Computed values

Crystal  Space group  Case  Theory  Remark  Result  lab value
CuFeNbO6  P-1  -  r²SCAN+U  -  mass density 4.21 g/cc; decomposition energy (negative if stable) 55 meV/atom  -
MgGeAs$_2$(110) deposited on AlInP$_2$(100) [zincblende (110)]  -  -  r²SCAN+rVV10  -  ideal work of separation 1.81 J/m2; shortest interatomic distance across the interface 2.37 Å; interface dipole potential step -0.32 eV  -
monoclinic Mg$_5$Ca$_2$Si$_8$O$_{22}$F$_2$  C2/m  -  hybrid DFT (HSE06)  -  high-frequency dielectric constant ε$_∞$ 2.52; real part of the refractive index 1.59; double refraction 0.024; normal-incidence reflectivity from ε$_∞$ 0.051; electronic polarizability volume 36.1 Å³ per formula unit  refractive index 1.602 (fluor-tremolite, monoclinic, at 589 nm, greatest principal value)
monoclinic K$_2$TlCeSe$_4$ (potassium thallium cerium selenide)  P2/m  -  r²SCAN+rVV10  -  free-carrier plasma frequency 1.39 eV; root mean square (RMS) electron velocity on the Fermi surface 1.43 ×10⁵ m/s; figure of merit ρ$_{0λ}$ 73.5 ×10⁻¹⁶ Ω m²; minimum plasma frequency 0.57 eV; largest principal plasma frequency 1.76 eV; electrical resistivity times electron mean free path (ρ·λ) for transport along the best axis 50.0 ×10⁻¹⁶ Ω m²  -
orthorhombic intermetallic Mg$_3$Ag$_5$  Cmmm  -  DFT (r2SCAN)  -  (ρλ)_max (worst transport axis) 9.53 ×10⁻¹⁶ Ω m²  -
interstitial H at the C54-TiSi$_2$(010)/Si(001) interface  -  0.67×10¹⁴ per cm²  DFT (r2SCAN)  the contact is strongly strained; an idealized interface; this method failed its lab check  segregation energy from bulk Si -1.65 eV; difference in dopant formation energy, interface minus bulk C54-TiSi$_2$ -0.40 eV  -
monoclinic Zn$_6$HgMgSeSTe$_6$  Cm  -  N12  -  directionally averaged hole effective mass (harmonic mean) 0.216 m0; ΔE$_{mix}$ vs. Cm Mg$_2$Zn$_6$SeSTe$_6$ and Cm Hg$_2$Zn$_6$SeSTe$_6$ -3.289 meV/atom  -
monoclinic Ho$_2$Si$_4$CN$_6$  P2$_1$/c  N vacancy ($\mathrm{V_{N}}$), site 4e at 0.26 0.53 0.78  DD-RSH-CAM  further charges may be stable; 4f levels left out  (3+/1+) CTL above the VBM 1.45 eV; (3+/1+) CTL below the CBM 3.55 eV; (1+/1-) CTL above the VBM 3.91 eV; (1+/1-) CTL below the CBM 1.10 eV  -
cubic KI (potassium iodide)  Fm-3m  -  MS2  without LO-TO splitting  top zone-centre optical mode 99 cm^-1  KI (Fm-3m): highest zone-centre phonon 101 cm⁻¹ (film, far-infrared transmission)
SrZrO3  P21/c  -  DFT (r2SCAN)  -  net magnetization 0.00 μB per atom  -
Na2InYI6  R3  -  TASK  -  m$_e$* 1.23 m0  -
orthorhombic TcI$_2$Cl$_2$  Immm  -  r²SCAN + spin-orbit coupling  -  orbital magnetic moment of chlorine with spins along the b axis 0.001 μB; orbital moment μ$_L$ of Cl for spins parallel to the a axis 0.004 μB  -
tetragonal intermetallic MoCu  P4/mmm  W atom occupying a Mo lattice site ($\mathrm{W_{Mo}}$), 1 in 16  hybrid DFT (HSE06)  -  electronic density of states near the Fermi level (within about 0.4 eV) 0.530 states/eV per atom  -
rhombohedral AgAlSe$_2$ (silver aluminum selenide)  R-3m  -  DFT (r2SCAN)  -  pressure derivative of the band gap 1.8 meV/GPa; computed band gap volume deformation potential -0.10 eV; modulus of hydrostatic compression 57.7 GPa  -
monoclinic Ba$_3$YTe$_4$ (barium yttrium telluride)  P2/c  -  hybrid DFT (HSE06)  -  computed band gap with SOC 0.00 eV  -
tetragonal La$_2$O$_2$Te  I4/mmm  -  r²SCAN shifted to the HSE06 gap  -  refractive index at 589 nm (E ⊥ c) 2.67; RI at 589 nm (along c) 2.47  -
orthorhombic intermetallic Ti$_3$TaW$_4$  Cmm2  -  optB88-vdW  -  electronic density of states near the Fermi level (within about 0.2 eV) 1.211 states/eV per atom  -
Ba7Bi4O  C2/m  -  HSE06 + spin-orbit coupling  -  intrinsic conductivity per unit relaxation time (σ/τ) at T = 600 K 0.00018 ×10¹⁸ per Ω m s; intrinsic conductivity per unit relaxation time (σ/τ) at T = 900 K 0.0098 ×10¹⁸ per Ω m s  -
tetragonal K$_2$UO$_4$ (potassium uranium oxide)  I4/mmm  K vacancy ($\mathrm{V_{K}}$)  r²SCAN with HSE06 band edges  -  (0/1-) CTL above the VBM 0.70 eV; (0/1-) CTL below the CBM 3.22 eV  -
monoclinic AuYGeTe$_3$  P2$_1$/m  -  r²SCAN + spin-orbit coupling  -  VB spin splitting 0.00 meV; valence-band spin-splitting coefficient α 0.00 eV Å; CB spin splitting 0.00 meV; conduction-band spin-splitting coefficient α 0.00 eV Å  -
Nb5Si  Cmmm  -  DFT (r2SCAN)  -  electronic DOS at the Fermi energy 0.72 per eV per atom  -
rhombohedral NaTlO$_2$ (sodium thallium oxide)  R-3m  electron carriers  HSE06 + spin-orbit coupling  -  Seebeck coefficient S at T = 300 K and doping concentration 1e+18 cm⁻³ -328 uV/K; Seebeck coefficient S at T = 300 K and doping concentration 1e+19 cm⁻³ -147 uV/K; Seebeck coefficient S at T = 300 K and doping concentration 1e+20 cm⁻³ -40 uV/K  -
cubic CuSeS  P2$_1$3  -  DFT (r2SCAN)  -  NN Se–S separation 2.18 Å; NN Cu–S separation 2.45 Å  -
Tl2HgTeSe  P21/m  -  r²SCAN+rVV10  -  average Bader charge of Tl 0.49 e; average Bader charge of Hg 0.18 e; average Bader charge of Te -0.42 e; average Bader charge of Se -0.75 e  -
monoclinic K$_2$TlAs (potassium thallium arsenide)  P2$_1$/m  -  r²SCAN+rVV10  -  centre of gravity of the occupied As 4s states with respect to the top of the valence band -9.47 eV; arsenic 4p occupation number per atom 4.1; centre of gravity of the occupied As 4p states with respect to the top of the valence band -1.17 eV  -
a-Se-Te-Sb-Ge (12 at.% Te, 11 at.% Sb and 10 at.% Ge, balance Se)  -  -  r²SCAN+rVV10  a learned potential made the glass  average BEC of Ge 2.49 e; average BEC of Sb 2.92 e; average BEC of Se -1.08 e; average BEC of Te 1.10 e  -
monoclinic Y$_3$NTe$_3$  P2$_1$/c  neutral N vacancy ($\mathrm{V_{N}}$), N-rich  r²SCAN+rVV10  -  formation energy before relaxation 4.92 eV  -
ordered Sr<sub>0.5</sub>Ca<sub>0.5</sub>CO<sub>3</sub>  #26  -  GW (G₀W₀@r²SCAN)  -  computed energy gap 8.31 eV  -
orthorhombic CdBeSeTe  Pmm2  +1.5% biaxial strain in the (100) plane, other dimensions held  PET-MAD-S 1.6 (machine-learned potential)  -  lowest optical phonon frequency at Γ (imaginary shown as negative) 66.33 cm^-1  -
orthorhombic KNaSe$_3$ (potassium sodium selenide)  Cmc2$_1$  -  DFT (r2SCAN)  -  K$_0$ 15 GPa  -
α-Mg$_2$GeO$_4$  -  -  DFT (r2SCAN)  -  volume 10.9 Å3/atom  Mg2GeO4 (Fd-3m): volume 10.01 Å³/atom (diffraction)
monoclinic Ga$_4$In$_3$AlAs$_6$Sb$_2$  Pm  -  DFT (r2SCAN)  -  formation enthalpy -0.37 eV per atom  -